Computed values

tetragonal Mo2MnRh3 (space group P4/mmm, No. 123) was studied in r2SCAN meta-GGA, where its root mean square Fermi velocity equals 5.12 10⁵ m/s. Within r2SCAN+rVV10, orthorhombic Cs2HgCl4 (space group C2221, No. 20) is found to have a net magnetic moment μ of 0.00 μB per atom. Within r2SCAN meta-GGA, NaLi2AlH6 (space group R3) is found to have a density of 1.23 g/cm^3 and an energy of cohesion of 2.48 eV per atom. Within DFT (PBEsol), beta-Li3Sb (-1.6% uniaxial strain along [110]) is found to have an incompressibility of 35 GPa. orthorhombic Ra2BaTiO5 (space group Fmmm, No. 69) was studied in r2SCAN meta-GGA, where its density equals 7.11 g/cm^3, its E_hull (compound itself excluded from the hull) equals -5 meV/atom and its energy of cohesion equals 5.75 eV per atom. Within PBE+D3(BJ), a sheet of Sn3ZnO4 (space group Pmm2) (3 layers) is found to have a cleaving energy of 0.46 J/m^2. rocksalt ThC (space group Fm-3m, No. 225) was studied in r2SCAN meta-GGA, where its density equals 10.51 g/cm^3, its E_hull (compound itself excluded from the hull) equals -2 meV/atom, its energy of cohesion equals 7.19 eV per atom and its density of states at the Fermi energy equals 0.40 per eV per atom. Experiment gives it a density of 10.67 g/cm³ (cubic, theoretical) and a cohesive energy of 7.35 eV per atom (cubic, atomization energy from thermochemical data at 298 K). Within r2SCAN meta-GGA, cubic LiInSb (space group F-43m, No. 216) is found to have a net magnetic moment μ of 0.00 μB per atom. Within DFT (PBEsol), tetragonal TaMoN (space group P4/nmm, No. 129) is found to have a unit cell dimension a of 3.068 angstrom, a unit-cell parameter c of 7.752 angstrom, a density of 13.24 g/cm^3 and an average nearest-neighbour interatomic distance of 2.169 angstrom. Experiment gives it a = 3.081, c = 7.8 Å (diffraction). orthorhombic Mg2In3Te5 (space group Immm, No. 71) was studied in r2SCAN+rVV10, where its planar-surface αs equals 56 %, its Q_LSP (−ε′/ε″) at 1064 nm equals 0.40, its reflectance at 1064 nm equals 44 %, its visible light transmittance of a film 10 nm thick equals 31 % and its difference in %R between polarizations (λ = 1064 nm) equals 71 points. Within r2SCAN+rVV10, cubic Cs2AgLuI6 (space group Fm-3m, No. 225) is found to have a ΔEf of -1.40 eV per atom. rhombohedral AgBiSe2 (space group R-3m) was studied in HSE06 hybrid DFT, where its ΔEf equals -0.31 eV per atom. As measured, AgBiSe2 (P-3m1) has a formation enthalpy of -94.1 kJ/mol, or -0.244 eV/atom (298 K, EMF). A two-dimensional (2D) nanosheet of rhombohedral C (space group R-3m, No. 166) (4 layers) was studied in DFT-LDA, where its cleaving energy equals 0.14 J/m^2. Within Boltzmann equation in PET-MAD, on a structure that the potential relaxed and DFT didn't, tetragonal CuBe2BS4 (space group I-42m, No. 121) (temperature: 300) is found to have a mean lattice thermal conductivity κL at 300 K (BTE, machine learning potential) of 16.34 W/m-K, a highest principal lattice thermal conductivity at 300 K from the Peierls–Boltzmann equation with a machine-learned force field of 17.26 W/m-K, a κL along the lowest-κ direction at 300 K (MLIP, BTE) of 14.5 W/m-K, a ratio of maximum to minimum directional lattice thermal conductivity at 300 K from the Boltzmann transport equation with a machine learning interatomic potential of 1.19, an average isotopically pure lattice thermal conductivity at 300 K (BTE, machine-learning potential) of 16.66 W/m-K and a mean relative phonon linewidth at 300 K (BTE, machine-learning potential) of 0.9 %. monoclinic ScNiBe2 (space group C2/m, No. 12) was studied in DFT (PBE), where its volume equals 12.0 Å³ per atom. Within r2SCAN+U+rVV10, akatoreite (Mn9Al2Si8O24(OH)8) is found to have a density of 3.53 g/cm^3 and an E_hull (compound itself excluded from the hull) of -5 meV/atom. When it is measured, the density is 3.48 g/cm³ (akatoreite, measured specific gravity). Within DFT (PBEsol), cubic YB6 (space group Pm-3m, No. 221) is found to have an incompressibility of 178 GPa. Experiment gives it a bulk modulus of 165.9 GPa (cubic CaB6-type, 300 K, synchrotron X-ray diffraction in diamond anvil cell). trigonal Ca3Mg2Au2As4 (space group P-3m1, No. 164) (temperature: 300) was studied in Boltzmann equation in PET-MAD, on a structure that the potential relaxed and DFT didn't, where its mean lattice thermal conductivity κL at 300 K (BTE, machine learning potential) equals 1.31 W/m-K, its highest principal lattice thermal conductivity at 300 K from the Peierls–Boltzmann equation with a machine-learned force field equals 1.72 W/m-K, its κL along the lowest-κ direction at 300 K (MLIP, BTE) equals 0.48 W/m-K, its ratio of maximum to minimum directional lattice thermal conductivity at 300 K from the Boltzmann transport equation with a machine learning interatomic potential equals 3.61, its average isotopically pure lattice thermal conductivity at 300 K (BTE, machine-learning potential) equals 1.32 W/m-K and its mean relative phonon linewidth at 300 K (BTE, machine-learning potential) equals 3.3 %. Within r2SCAN+rVV10, Eu(OH)2 (space group P-3m1) is found to have a volume of 12.2 Å³ per atom. trigonal NaVWCl6 (space group P312, No. 149) was studied in r2SCAN+U+rVV10, where its largest local moment equals 2.41 μB and its magnetisation μ0M equals 0.00 T. Ca2LaAlO5 (space group P4mm) was studied in PET-OMat, Reuss's bound at 300 K (on a structure that the potential relaxed and DFT didn't), where its MLFF Reuss bound on the bulk modulus at T = 300 K equals 127 GPa. Within WC, In2GaAs3 (space group Imm2) is found to have a ΔEf of -0.23 eV per atom. cubic Sr2Pt (space group Fm-3m, No. 225) was studied in r2SCAN meta-GGA, where its density equals 6.19 g/cm^3, its E_hull (compound itself excluded from the hull) equals -2 meV/atom, its energy of cohesion equals 3.80 eV per atom and its density of states at the Fermi energy equals 0.10 per eV per atom. Within r2SCAN meta-GGA, tetragonal KSr2GdS4 (space group I4/mmm, No. 139) is found to have a volume of 26.7 Å³ per atom. TaO (space group Pm-3m) was studied in DFT (PBEsol), where its PBEsol temperature derivative of pressure at constant volume and 300 K equals 4.26 MPa/K and its magnitude of the PBEsol mean coefficient of linear thermal expansion αL at 300 K equals 5.1 ppm/°C. rhombohedral Li3Ga2 (space group R-3m, No. 166) was studied in PBEsol+D3(BJ), where its DOS near EF (about ±0.2 eV) equals 0.176 states/eV per atom. Within DFT (PBEsol), orthorhombic Ga (space group Cmce, No. 64) (at 10 GPa) is found to have a room-temperature resistivity of 10.3 uOhm cm. When Ga (Cmce) at ambient pressure is measured, the resistivity is 15.05 μΩ cm (polycrystal, 293 K). monoclinic Na7(HPO4)2(PO4) (space group Pc, No. 7) was studied in r2SCAN meta-GGA, where its volume equals 12.8 Å³ per atom. Within DFT-LDA, monoclinic ordered SnS1.5Se0.5 (space group Cm, No. 8) (Cm order with 33% unlike pairs) is found to have a volume of 22.6 Å³ per atom. Within DFT (PBE), Mn3Zn (space group Pm-3n) is found to have a density of 7.86 g/cm^3, an E_hull (compound itself excluded from the hull) of 139 meV/atom, an energy of cohesion of 3.08 eV per atom and a density of states at the Fermi energy of 0.96 per eV per atom. I2O5 (space group C2) was studied in DFT (PBEsol), where its ΔEf equals -0.28 eV per atom. As measured, I2O5 (P21/c) has a formation enthalpy of -158.1 kJ/mol. Within r2SCAN, from the Fermi surface, orthorhombic Ba3TlN (space group Pnma, No. 62) is found to have an average Drude plasma frequency of 1.03 eV.